{"formula": "Cu2O (Pn-3m, 6 atoms per cell)", "source": "measured", "unit cell volume [Å³]": 77.47}
{"formula": "Cs3Rh2Br9 (P63/mmc, 28 atoms per cell, 295 K, synchrotron powder X-ray diffraction)", "source": "measured", "unit cell volume [Å³]": 898.8}
{"formula": "Mo3Si (A15, Pm-3n, Z = 2)", "source": "measured", "unit cell volume [Å³]": 117.6}
{"formula": "CsTmSiS4 (P212121, Z = 4, diffraction)", "source": "measured", "unit cell volume [Å³]": 738.6}
{"formula": "NdBPt2 (P6222, 12 atoms per cell, diffraction)", "source": "measured", "unit cell volume [Å³]": 200.8}
{"formula": "Fe2CoO4 (spinel, Fd-3m, Z = 8)", "source": "measured", "unit cell volume [Å³]": 594.8}
{"formula": "CaGa2 (P63/mmc, Z = 2, Guinier powder XRD)", "source": "measured", "unit cell volume [Å³]": 128}
{"formula": "MoS2 (P63/mmc, Z = 2, powder XRD)", "source": "measured", "unit cell volume [Å³]": 106.3}
{"formula": "Zn(OH)2 (α, CdI2 type (C6), P-3m1, Z = 1)", "source": "measured", "unit cell volume [Å³]": 40.98}
{"formula": "Ti5Sn3 (D8_8, P63/mcm, Z = 2)", "source": "measured", "unit cell volume [Å³]": 307.9}
{"formula": "Ir (fcc, Fm-3m, 4 atoms per cell, 298 K)", "source": "measured", "unit cell volume [Å³]": 56.62}
{"formula": "Ba4Ga4SnSe12 (P-421c, 42 atoms per cell, 153 K, diffraction)", "source": "measured", "unit cell volume [Å³]": 1205}